Q: What does r2SCAN+U give for Ni2(BO3)(BrO3) (R3, no. 146)?
A: The total magnetic moment per atom is 0.00 μB/atom.

Q: What does DFT-LDA give for B2 NiGa (Pm-3m)?
A: The mean atomic volume is 11.6 Å3/atom.
As measured, it has a volume of 12.09 Å³/atom (diffraction).

Task: estimate the GGA-PBE result for SrB2O2F4 (P21/c, no. 14).
Answer: total magnetic moment per atom 0.00 μB/atom

Q: What does HSE give for Cs2NaVS4 (Fddd, no. 70)?
A: The computed direct band gap is 2.72 eV.

Task: estimate the PET-OMAD-S (machine-learned potential) result for KAg3Cl4 (Pm-3m, no. 221).
Answer: enthalpy of formation -0.74 eV/atom

Task: estimate the PBEsol on HSE06 bands+SOC result for RbYS2 (R-3m, no. 166).
Answer: isotropic average of the electron mobility at T = 300 K 34.94 cm2/V·s, basal-plane electron mobility at 300 K 38.12 cm2/V·s, electron mobility μ_e in the c direction at 300 K 28.57 cm2/V·s, average electron mobility μ_e parallel to the strain plane at 300 K 38.12 cm2/V·s and electron drift mobility at 300 K, perpendicular to the strain plane 28.57 cm2/V·s

Task: estimate the r²SCAN result for YZr3Si4 (Pmmn, no. 59).
Answer: enthalpy of formation -0.92 eV/atom

Q: What does HSE06+D3(BJ) give for a S substitutional on Br (S_Br) in gold(I) bromide (AuBr) (Fddd, no. 70) (doped with 25% sulfur and biaxially strained by +2% in the (110) plane)?
A: The computed widest band gap in the vicinity of the Fermi level is 1.503 eV, the computed gap between the highest occupied and lowest unoccupied levels is 1.067 eV, the total magnetization of the cell is 1 μ_B and the largest atomic spin magnetic moment is 0.463 μ_B.

Task: estimate the GW (G0W0 from r2SCAN) result for Rb2SeCl6 (Fm-3m, no. 225) (start: r²SCAN).
Answer: computed band-gap energy 4.18 eV

Task: estimate the a learned potential, Reuss's bound at 300 K, on a structure that the potential relaxed and DFT didn't result for Li2MnZr2I12 (P-31m, no. 162).
Answer: K_R (300 K, MLIP) 14 GPa

Task: estimate the r²SCAN result for GeB5O7F3 (Cmc21, no. 36).
Answer: mean atomic volume 10.3 Å3/atom

Q: What does PBEsol+D3 give for a sheet of ordered BiSbSe1.5Te1.5 (C2/m, no. 12) (number of layers: 2) (remark: doubtful: it includes the strain energy of another functional's geometry)?
A: The cleaving energy is 0.56 J/m^2.

Q: What does r2SCAN+U give for Cs2CaCoO4 (P21/m, no. 11)?
A: The total magnetic moment per atom is 0.00 μB/atom.

Task: estimate the GGA-PBEsol result for ordered Zr0.5Ti0.5Mo2N3 (P-3m1, no. 164) (biaxially strained by +0.75% in the (0001) plane).
Answer: computed band-gap energy 0.00 eV

Q: What does r2SCAN+rVV10 give for KLiBe2F6 (P21)?
A: The density is 2.49 g/cm3 and the cohesive energy (E_coh) is 4.94 eV/atom.

Task: estimate the r2SCAN+rVV10 with independent particles and HSE06's gap, where absorption reaches 1 per μm result for CsAuBrCl2 (I4/mmm, no. 139) (remark: by direct transitions alone, 0.05 eV above the indirect gap).
Answer: absorption onset (α = 1 μm⁻¹) 1.14 eV

Q: What does rSCAN give for RuPd3 (Pm-3m, no. 221)?
A: The computed band-gap energy is 0.00 eV.

Q: What does r2SCAN+rVV10, for the best-conducting or the mean polarisation give for Mg2PdIn2 (P4/mmm, no. 123)?
A: The ħω_p of the lowest plasmon (most conductive polarisation or polarisation average) is 12.25 eV.

Task: estimate the optB86b-vdW result for Mg3Cd4SeTe6 (Cm, no. 8) ((001) plane strained biaxially by +2%, remaining dimensions unchanged).
Answer: computed minimum direct band gap 1.129 eV

Q: What does MACE-MPA-0+D3(BJ) (machine-learned potential) give for a neutral Se vacancy (6-fold site) in a sheet of GeSb2Se2Te2 (28-atom cell, from the pure elements)?
A: The defect formation enthalpy ΔH_f is 1.44 eV.

Task: estimate the GGA-PBE result for In2BP2As(1 0 0) surface (I-4m2, no. 119) (film thickness 3.8 Å).
Answer: surface ionisation energy 4.29 eV

Task: estimate the DFT-LDA result for a sheet of InGaSSe.
Answer: softest optical mode frequency at q = 0 (negative if unstable) 52.03 cm-1

Task: estimate the r²SCAN result for Y2OsIr3B4 (C2, no. 5).
Answer: shear modulus μ 47 GPa and elastic modulus 132 GPa

Task: estimate the r2SCAN+rVV10 with independent particles and HSE06's gap, at long wavelengths result for gallium monoxide (GaO) (Imm2, no. 44).
Answer: independent-particle birefringence Δn in the long-wavelength limit 0.174 and static refractive index in the independent-particle approximation 1.97

Task: estimate the r²SCAN result for Sc2NSe (P63/mmc).
Answer: mean atomic volume 15.4 Å3/atom

Q: What does r2SCAN, for the best-conducting or the mean polarisation give for NaHfS2 (R-3m, no. 166)?
A: The photon energy for an interband contribution of 1 to the imaginary permittivity (light polarized along the best-conducting direction or polarization-averaged) is 2.96 eV and the ħω_p of the lowest plasmon (most conductive polarisation or polarisation average) is 1.98 eV.

Task: estimate the GGA-PBE result for LaAu(1 0 1) surface (Pnma, no. 62).
Answer: E_surf 0.84 J/m^2

Q: What does GGA-PBEsol give for Cu2Zr5Te12 (P-3m1, no. 164)?
A: The mean atomic volume is 28.1 Å3/atom.

Task: estimate the r2SCAN+rVV10 result for RuClF4 (C2/m, no. 12).
Answer: mean atomic volume 15.5 Å3/atom

Q: What does r²SCAN give for ZrNbSi2 (R-3m)?
A: The softest optical mode frequency at q = 0 (negative if unstable) is 161.2 cm-1.

Q: What does DFT-LDA give for Cd3GaN (Pm-3m, no. 221) (constrained to the Zn3GaN lattice)?
A: The density of states N(E) averaged over approximately E_F ± 0.2 eV is 0.406 states/eV per atom.

Task: estimate the PBE+D3(BJ) result for a sheet of Hg3AsSe4I (P63mc, no. 186) (number of layers: 2).
Answer: cleaving energy 0.41 J/m^2